- As2SO6 (P21212, Z = 2, diffraction): unit cell volume (measured) 254.1 Å³, or 14.12 Å³ per atom
- Pa (tetragonal, I4/mmm, 2 atoms per cell, 298 K): unit cell volume (measured) 50.06 Å³, or 25.03 Å³ per atom
- Na6Ge2S7 (C2/c, 60 atoms per cell, diffraction): unit cell volume (measured) 1384 Å³, or 23.06 Å³ per atom
- K14Fe4O13 (P21/c, 62 atoms per cell, diffraction): unit cell volume (measured) 1163 Å³, or 18.75 Å³ per atom
- TmAgSn (P63mc, 6 atoms per cell): unit cell volume (measured) 136.3 Å³, or 22.72 Å³ per atom
- LaH3 (cubic, Fm-3m, Z = 4, 298 K, extrapolated from high temperature data): unit cell volume (measured) 176 Å³, or 11.00 Å³ per atom
- Er (hcp, P63/mmc, 2 atoms per cell, 293 K): unit cell volume (measured) 61.34 Å³, or 30.67 Å³ per atom
- ZrNiSn (half-Heusler, MgAgAs type, F-43m, Z = 4): unit cell volume (measured) 228.1 Å³, or 19.01 Å³ per atom
- H5C6BrN2 (P21/c, Z = 4, 173 K, diffraction): unit cell volume (measured) 687.5 Å³, or 12.28 Å³ per atom
- HfS2 (CdI2 type, P-3m1, Z = 1): unit cell volume (measured) 66.53 Å³, or 22.18 Å³ per atom
- AgC6N5H4 (P-1, 32 atoms per cell, 298 K, diffraction): unit cell volume (measured) 352.6 Å³, or 11.02 Å³ per atom
- La2Pd2Pb (P4/mbm, 10 atoms per cell, diffraction): unit cell volume (measured) 248.7 Å³, or 24.87 Å³ per atom